Ag$_6$Au$_3$Cu (space group C2, no. 5) | MACE-MPA-0 (machine-learned potential) | E$_{form}$: -0.01 eV atom⁻¹
thorite (thorium(IV) silicate) | DFT-r2SCAN | E$_{form}$: -3.63 eV atom⁻¹ [experimental value: formation enthalpy -2144 kJ/mol (powder, 298 K, oxide melt solution calorimetry)]
Ga$_5$IrZr (space group P4/mmm, no. 123) | DFT (LDA) | E$_{form}$: -0.50 eV atom⁻¹
AgAlAuInS$_2$Se$_2$ (space group C2, no. 5) | DFT-r2SCAN | E$_{form}$: -0.62 eV atom⁻¹
Rh2O3 (space group Pbcn) | DFT-r2SCAN | E$_{form}$: -0.89 eV atom⁻¹ [experimental value: Rh2O3 (phase not stated): formation enthalpy -383 kJ/mol, or -0.7939 eV/atom (298 K)]
HPRb$_2$ (space group Pnma, no. 62) | r2SCAN+rVV10 | E$_{form}$: -0.44 eV atom⁻¹
KLuFeCl6 (space group P312) | WC (remark: doubtful: it includes the strain energy of another functional's geometry) | E$_{form}$: -1.91 eV atom⁻¹
Mo$_2$RhTa$_3$ (space group P4/mmm, no. 123) | rSCAN (remark: doubtful: it includes the strain energy of another functional's geometry) | E$_{form}$: -0.31 eV atom⁻¹
In6Al2N5As3 (space group Cm) | PET-OMat-S (machine-learned potential) | E$_{form}$: -0.12 eV atom⁻¹
BaSiO3 (space group P212121) | WC (remark: doubtful: it includes the strain energy of another functional's geometry) | E$_{form}$: -3.14 eV atom⁻¹ [experimental value: formation enthalpy -1618 kJ/mol (298 K)]
palladium cobalt oxide delafossite | BLYP | E$_{form}$: -0.95 eV atom⁻¹
Ru$_4$Sc$_3$Zr (space group R-3m, no. 166) | DFT-r2SCAN | E$_{form}$: -0.64 eV atom⁻¹
La$_3$NpRb$_3$S$_8$ (space group R-3m, no. 166) | r2SCAN+rVV10 | E$_{form}$: -2.10 eV atom⁻¹
NbPd$_6$Ta (space group Pmm2, no. 25) | DFT-r2SCAN | E$_{form}$: -0.46 eV atom⁻¹
Ge$_5$Se$_6$ (space group R-3m, no. 166) | MACE-MPA-0 (machine-learned potential) (remark: doubtful: it includes the strain energy of another functional's geometry) | E$_{form}$: -0.22 eV atom⁻¹
BCMg$_4$ (space group P-3m1, no. 164), ordered P-3m1 structure with 100% unlike-atom pairs | DFT-HSE06 (remark: doubtful: it includes the strain energy of another functional's geometry) | E$_{form}$: 0.10 eV atom⁻¹
K$_3$NaSe$_8$Sn$_3$ (space group P4/nbm, no. 125) | LAK | E$_{form}$: -0.89 eV atom⁻¹
Ta3NbGe2C2 (space group P3m1) | DFT-r2SCAN | E$_{form}$: -0.55 eV atom⁻¹
Al$_3$CaCu$_2$ (space group P6/mmm, no. 191) | DFT-r2SCAN | E$_{form}$: -0.36 eV atom⁻¹
Al$_2$MgTe$_4$ (space group I-42m, no. 121) | r2SCAN+rVV10 | E$_{form}$: -0.67 eV atom⁻¹
Ga$_3$Nd$_2$Zn$_2$ (space group Cmcm, no. 63) | DFT-r2SCAN | E$_{form}$: -0.64 eV atom⁻¹
EuFe$_2$O$_{12}$Se$_4$ (space group P2/m, no. 10) | r2SCAN+U | E$_{form}$: -1.45 eV atom⁻¹
In4As3Bi (space group P-43m) | DFT-r2SCAN | E$_{form}$: -0.28 eV atom⁻¹
Cl$_4$CsCu$_4$I$_2$Rb (space group Pm, no. 6) | DFT-r2SCAN | E$_{form}$: -1.08 eV atom⁻¹